Calculated properties

Formula	Symmetry	System	Method	Remark	Highest phonon wavenumber at q = 0 (without LO–TO splitting) [cm^-1]	experiment
monoclinic In<sub>3</sub>Ga<sub>2</sub>P<sub>2</sub>Sb<sub>3</sub>	C2, No. 5	+1.6% (010) biaxial strain, out-of-plane dimension fixed	r2SCAN meta-GGA	without LO-TO splitting	316	-
ilmenite nickel(II) titanate	-	-	HSE06+D3	D3 may have made this false; without LO-TO splitting	738	highest zone-centre phonon 705 cm⁻¹ (powder, Raman spectroscopy)
trigonal ZrMn<sub>2</sub>O<sub>6</sub>	P-31m, No. 162	pressurized to 5 GPa	HSE06 hybrid DFT	not the ground state; without LO-TO splitting	803	-
tetragonal Ag<sub>2</sub>PdF<sub>6</sub>	P4<sub>2</sub>/mnm, No. 136	-	r2SCAN meta-GGA	has imaginary modes; without LO-TO splitting	549	-
BaCoOsO6	P312	-	r2SCAN+U	without LO-TO splitting	778	-
In2PAs	P3m1	+2.4% biaxial strain in the (0001) plane	DFT (PBEsol)	without LO-TO splitting	311	-
BiMoF6	R-3	-	r2SCAN+U	without LO-TO splitting	560	-
rhombohedral CdSiF<sub>6</sub>	R-3, No. 148	-	SG4	without LO-TO splitting	696	-
tetragonal Pd<sub>2</sub>AuZn<sub>3</sub>	P4/mmm, No. 123	pressurized to 2.5 GPa	r2SCAN meta-GGA	without LO-TO splitting	205	-
tetragonal MgAs<sub>2</sub>	I4<sub>1</sub>22, No. 98	-	PET-MAD-S 1.6 (machine-learned potential)	without LO-TO splitting	281	-
trigonal B<sub>3</sub>AlP<sub>2</sub>Sb<sub>2</sub>	P3m1, No. 156	-	HSE06 hybrid DFT	without LO-TO splitting	784	-
rhombohedral CeOI<sub>2</sub>	R3m, No. 160	-	rev-vdW-DF2	without LO-TO splitting	304	-